Computed values

| Crystal | Space group | Case | Theory | Remark | Result | experiment |
|---|---|---|---|---|---|---|
| AlVO₄ | P2/c | - | r²SCAN | - | r2SCAN electronic dielectric constant 6.27 | - |
| GdCo₅P₃ | Pnma | - | r²SCAN | - | calculated electronic band gap 0.00 eV | - |
| La₃CuSnSe₇ | P6₃ | - | r2SCAN+rVV10 | - | c_V(298 K) 0.250 J/(g K) | - |
| CeAg2CuCl8 | P-1 | - | r2SCAN+rVV10 | - | minimum Cu–Cl interatomic distance 2.30 Å; minimum Ce–Cl interatomic distance 2.60 Å; minimum Ag–Cl interatomic distance 2.61 Å | - |
| InVO₄ | I4₁/amd | (1 1 0)-oriented surface | r²SCAN | - | surface energy per unit area 0.82 J/m² | - |
| Al₄NP₂Sb | P3m1 | - | MS-PBEl | - | calculated electronic band gap 0.00 eV | - |
| 4H-SnS₂ | - | P atom occupying a S lattice site, Wyck. 2a, frac. coords. 0 0 0.12 | r2SCAN+rVV10 with HSE06 band edges | further charges may be stable | E_ZPL (hole capture, initial charge -1) 1.20 eV; lattice relaxation energy for hole capture by the -1 charge state 0.39 eV; mean energy of the phonons coupled to hole capture by a centre of charge -1 23 meV; lower-bound estimate of the Huang–Rhys parameter S for hole trapping in charge state -1 17.1; classical activation barrier to radiationless hole capture at a centre of charge -1 0.43 eV; emission peak energy for radiative hole capture in charge state -1 0.81 eV | - |
| Cr2PdTe6 | P-31m | at 2 GPa | PBEsol+DMFT | - | long-time d-shell moment in the paramagnet (maximum over sites) 2.997 Bohr magnetons; highest instantaneous on-site magnetic moment of the d electrons 3.281 Bohr magnetons | - |
| amorphous Si4O5N2 | - | interstitial C, mean over sites | r²SCAN | the same calculation in HSE06 failed its lab check in oxides; a learned potential made the glass | (2+/1+) defect level above the top of the valence band 0.72 eV; (1+/0) defect level above the top of the valence band 0.69 eV; (0/1-) defect level above the top of the valence band 3.03 eV; (1-/2-) defect level above the top of the valence band 4.00 eV; (2+/0) defect level above the top of the valence band 0.70 eV | - |
| Pt₉AgCu₂ | P4/mmm | In atom occupying an Ag lattice site, substitution level 1/4 | PBEsol | - | substitution energy -1.43 eV | - |
| Fe₃AlSi₂ | P4/mmm | - | r²SCAN | - | T_c using a Morel–Anderson pseudopotential μ* of 0.10 0.00 K; T_c using a Morel–Anderson pseudopotential μ* of 0.16 0.00 K | - |
| Sc₄RuZn | P4/mmm | - | r²SCAN | - | net magnetic moment μ 0.00 μB per atom | - |
| AgCd2AlSe4 | I-4 | at 2 GPa | r²SCAN | without LO-TO splitting | ω_max(Γ) 365 cm⁻¹ | - |
| Ag₅VS₄F₂ | Amm2 | (0 1 0)-oriented surface, Ag₂F termination above S | r²SCAN | - | surface energy per unit area 0.24 J/m² | - |
| Zn₃SnSe₅ | R3m | - | r2SCAN+rVV10 | - | E_form -0.66 eV per atom | - |
| Zr₂TiPd₄Sb₄ | I4̄2m | - | HSE06 + spin-orbit coupling | - | thermoelectric power of the undoped crystal at 600 K with density-of-states scattering -146 μV K⁻¹; thermoelectric power of the undoped crystal at 900 K with density-of-states scattering -29 μV K⁻¹ | - |
| AgPtPuO6 | P-31c | - | r²SCAN | - | calculated smallest direct band-gap energy E_g,dir 0.19 eV; calculated fundamental gap including spin–orbit effects 0.09 eV | - |
| Si₁₋ₓSnₓ (x = 0.03125)/Si₁₋ₓGeₓ (x = 0.3125) heterojunction on a (001) Si substrate | - | - | HSE06 + spin-orbit coupling | - | conduction band offset of the second layer with respect to the first layer 0.112 eV; valence band offset of the first layer with respect to the second layer -0.187 eV; calculated band gap E_g of the first layer 0.971 eV; calculated band gap E_g of the second layer 0.896 eV | - |
| FeSn | P6/mmm | using the FeGe cell parameters | MS2 | - | electronic density of states near the Fermi level (within about 0.2 eV) 0.496 states/eV per atom; spin polarisation near the Fermi level -44.13 %; maximum local spin moment 1.292 Bohr magnetons | unstrained FeSn (B35, P6/mmm): ordered moment = 1.5 μB (for Fe, 77 K) |
| BaMnF₄ | Cmc2₁ | - | PBEsol, Reuss's bound at 300 K, on the crystal relaxed again in that | - | bulk elastic modulus 52 GPa | - |
| Ba8V7O22 | R-3m | - | r²SCAN | doubtful: the run may have ended in a false, metastable or unconverged electronic or spin state | electronic density of states near the Fermi level (within about 0.4 eV) 0.193 states/eV per atom; spin polarisation near the Fermi level 87.40 % | - |
| rock salt SmS | - | explicit 4f valence electrons | RPBE | - | volume per atom 25.7 Å3/atom | volume = 23.15 Å³/atom (diffraction) |
| CuMnSbO6 | P42nm | - | HSE06 | - | ε_∞ 7.49; refr. index 2.74; refractive index anisotropy (Δn) 0.196; sub-bandgap reflectance 0.216; optical polarizability 15.0 Å³ per formula unit | - |
| ZnInAlF₆ | Imma | hole-type charge carriers | HSE06 + spin-orbit coupling | The holes are so heavy that they may hop rather than move in bands, which the calculation assumes | thermopower at 600 K for a doping level of 1e+18 cm⁻³ 808 μV K⁻¹; thermopower at 600 K for a doping level of 1e+19 cm⁻³ 609 μV K⁻¹; thermopower at 600 K for a doping level of 1e+20 cm⁻³ 410 μV K⁻¹; thermopower at 600 K for a doping level of 1e+21 cm⁻³ 207 μV K⁻¹ | - |